Simulation summary

We ran DFT-r2SCAN on LiBi [P4/mmm] and found that its hull distance is 17 meV/atom, its cohesive energy is 2.33 eV per atom, its density of states at the Fermi energy is 0.31 per eV per atom, its band-structure Sommerfeld coefficient γ_band is 1.46 mJ/(mol K²), its mass per unit volume is 7.50 g cm⁻³ and its ΔEf with SOC is -0.387 eV per atom. In the lab, LiBi (P4/mmm) shows a Sommerfeld coefficient of 2.9 mJ/(mol K²) (at a low temperature, from the heat capacity, on a single crystal) and a density of 7.43 g/cm³ (tetragonal, X-ray).

We ran r2SCAN+U on Sr2NiO4 [Fd-3m, #227] and found that its hull distance is 444 meV/atom, its density of states at the Fermi energy is 0.50 per eV per atom, its band-structure Sommerfeld coefficient γ_band is 8.19 mJ/(mol K²) and its mass per unit volume is 4.61 g cm⁻³.

When Sc3AsTe2 [C2/m, #12] is calculated with DFT-r2SCAN, the hull distance is 41 meV/atom, the cohesive energy is 4.69 eV per atom, the density of states at the Fermi energy is 0.58 per eV per atom, the band-structure Sommerfeld coefficient γ_band is 8.16 mJ/(mol K²), the mass per unit volume is 5.40 g cm⁻³ and the ΔEf with SOC is -1.432 eV per atom.

When Mn2Pd9Zn [P4/mmm, #123] is calculated with DFT-r2SCAN, the hull distance is 19 meV/atom, the cohesive energy is 4.08 eV per atom, the density of states at the Fermi energy is 0.89 per eV per atom, the band-structure Sommerfeld coefficient γ_band is 25.2 mJ/(mol K²) and the mass per unit volume is 10.64 g cm⁻³.

We ran DFT-r2SCAN on BaNi2In3 [Cmcm] and found that its hull distance is 72 meV/atom, its cohesive energy is 3.42 eV per atom, its density of states at the Fermi energy is 0.61 per eV per atom, its band-structure Sommerfeld coefficient γ_band is 8.70 mJ/(mol K²) and its mass per unit volume is 7.54 g cm⁻³.

When BaLaMn2O5 [P4/mmm, #123] is calculated with r2SCAN+U, the hull distance is 0.0 meV/atom, the density of states at the Fermi energy is 0.08 per eV per atom, the band-structure Sommerfeld coefficient γ_band is 1.71 mJ/(mol K²) and the mass per unit volume is 6.22 g cm⁻³.

When Pd2Te3 [R-3m, #166] is calculated with r2SCAN+rVV10, the hull distance is 48 meV/atom, the cohesive energy is 3.59 eV per atom, the density of states at the Fermi energy is 0.51 per eV per atom, the band-structure Sommerfeld coefficient γ_band is 6.05 mJ/(mol K²), the mass per unit volume is 8.56 g cm⁻³ and the ΔEf with SOC is -0.305 eV per atom.

We ran DFT-r2SCAN on Ca3BiO6 [R-3, #148] and found that its hull distance is 86 meV/atom, its cohesive energy is 4.81 eV per atom, its density of states at the Fermi energy is 0.67 per eV per atom, its band-structure Sommerfeld coefficient γ_band is 15.8 mJ/(mol K²), its mass per unit volume is 4.66 g cm⁻³ and its ΔEf with SOC is -2.207 eV per atom.

When ZrIrZn2 [Pmmn, #59] is calculated with DFT-r2SCAN, the hull distance is 66 meV/atom, the cohesive energy is 4.51 eV per atom, the density of states at the Fermi energy is 0.37 per eV per atom, the band-structure Sommerfeld coefficient γ_band is 3.48 mJ/(mol K²), the mass per unit volume is 10.94 g cm⁻³ and the ΔEf with SOC is -0.561 eV per atom.

We ran DFT-r2SCAN on NbMo2 [Fmmm] and found that its hull distance is 45 meV/atom, its cohesive energy is 5.97 eV per atom, its density of states at the Fermi energy is 0.52 per eV per atom, its band-structure Sommerfeld coefficient γ_band is 3.69 mJ/(mol K²) and its mass per unit volume is 9.65 g cm⁻³.

We ran DFT-r2SCAN on Y2FeCoSi2 [P-4m2, #115] and found that its hull distance is 44 meV/atom, its cohesive energy is 5.12 eV per atom, its density of states at the Fermi energy is 0.52 per eV per atom, its band-structure Sommerfeld coefficient γ_band is 7.32 mJ/(mol K²) and its mass per unit volume is 5.47 g cm⁻³.

We ran DFT-r2SCAN on gamma′-NbCo3 and found that its hull distance is 61 meV/atom, its cohesive energy is 5.16 eV per atom, its density of states at the Fermi energy is 0.67 per eV per atom, its band-structure Sommerfeld coefficient γ_band is 6.32 mJ/(mol K²) and its mass per unit volume is 9.43 g cm⁻³.

When MgFeRh4Ga2 [P4/mmm] is calculated with DFT-r2SCAN, the hull distance is 0.0 meV/atom, the cohesive energy is 4.89 eV per atom, the density of states at the Fermi energy is 0.15 per eV per atom, the band-structure Sommerfeld coefficient γ_band is 2.88 mJ/(mol K²) and the mass per unit volume is 9.63 g cm⁻³.

We ran DFT-r2SCAN on Cr3Si4 [I4/mmm] and found that its hull distance is 64 meV/atom, its cohesive energy is 4.35 eV per atom, its density of states at the Fermi energy is 0.36 per eV per atom, its band-structure Sommerfeld coefficient γ_band is 5.95 mJ/(mol K²) and its mass per unit volume is 5.49 g cm⁻³.

We ran DFT-r2SCAN on Sr3Zn2Ga [P4/mmm, #123] and found that its hull distance is 60 meV/atom, its cohesive energy is 2.11 eV per atom, its density of states at the Fermi energy is 0.59 per eV per atom, its band-structure Sommerfeld coefficient γ_band is 8.40 mJ/(mol K²) and its mass per unit volume is 4.38 g cm⁻³.

We ran DFT-r2SCAN on Ba2PdPtIn4 [Amm2] and found that its hull distance is 3 meV/atom, its cohesive energy is 3.66 eV per atom, its density of states at the Fermi energy is 0.41 per eV per atom, its band-structure Sommerfeld coefficient γ_band is 7.76 mJ/(mol K²), its mass per unit volume is 7.90 g cm⁻³ and its ΔEf with SOC is -0.722 eV per atom.

When UVB4 [Pbam, #55] is calculated with DFT-r2SCAN, the hull distance is 36 meV/atom, the cohesive energy is 6.52 eV per atom, the density of states at the Fermi energy is 0.45 per eV per atom, the band-structure Sommerfeld coefficient γ_band is 6.42 mJ/(mol K²), the mass per unit volume is 9.15 g cm⁻³ and the ΔEf with SOC is -0.719 eV per atom.

We ran DFT-r2SCAN on YGaSi [P63/mmc, #194] and found that its hull distance is 29 meV/atom, its cohesive energy is 4.58 eV per atom, its density of states at the Fermi energy is 0.19 per eV per atom, its band-structure Sommerfeld coefficient γ_band is 1.38 mJ/(mol K²) and its mass per unit volume is 5.28 g cm⁻³.

When Co2AlSi2 [P-3m1, #164] is calculated with DFT-r2SCAN, the hull distance is 31 meV/atom, the cohesive energy is 4.93 eV per atom, the density of states at the Fermi energy is 0.28 per eV per atom, the band-structure Sommerfeld coefficient γ_band is 3.30 mJ/(mol K²) and the mass per unit volume is 5.55 g cm⁻³.

When PdAu2Zn [P4/mmm, #123] is calculated with DFT-r2SCAN, the hull distance is 0.0 meV/atom, the cohesive energy is 3.42 eV per atom, the density of states at the Fermi energy is 0.17 per eV per atom, the band-structure Sommerfeld coefficient γ_band is 1.60 mJ/(mol K²), the mass per unit volume is 14.86 g cm⁻³ and the ΔEf with SOC is -0.322 eV per atom.

We ran DFT-r2SCAN on CaY6S8 [Fm-3m, #225] and found that its hull distance is 11 meV/atom, its cohesive energy is 5.72 eV per atom, its density of states at the Fermi energy is 0.27 per eV per atom, its band-structure Sommerfeld coefficient γ_band is 9.4 mJ/(mol K²) and its mass per unit volume is 4.09 g cm⁻³.

When Ba2In3Ge [Pmm2, #25] is calculated with DFT-r2SCAN, the hull distance is 45 meV/atom, the cohesive energy is 3.13 eV per atom, the density of states at the Fermi energy is 0.40 per eV per atom, the band-structure Sommerfeld coefficient γ_band is 5.70 mJ/(mol K²) and the mass per unit volume is 5.65 g cm⁻³.

When Eu2SnS4 [Pbam, #55] is calculated with r2SCAN+rVV10, the hull distance is 16 meV/atom, the cohesive energy is 4.62 eV per atom, the density of states at the Fermi energy is 0.65 per eV per atom, the band-structure Sommerfeld coefficient γ_band is 10.71 mJ/(mol K²), the mass per unit volume is 5.47 g cm⁻³ and the ΔEf with SOC is -1.690 eV per atom. When Eu2SnS4 (orthorhombic) is measured, the density is 4.95 g/cm³ (calculated from X-ray cell).

When SrMg2PtZn [I4mm, #107] is calculated with DFT-r2SCAN, the hull distance is 34 meV/atom, the cohesive energy is 3.01 eV per atom, the density of states at the Fermi energy is 0.44 per eV per atom, the band-structure Sommerfeld coefficient γ_band is 5.20 mJ/(mol K²), the mass per unit volume is 5.77 g cm⁻³ and the ΔEf with SOC is -0.514 eV per atom.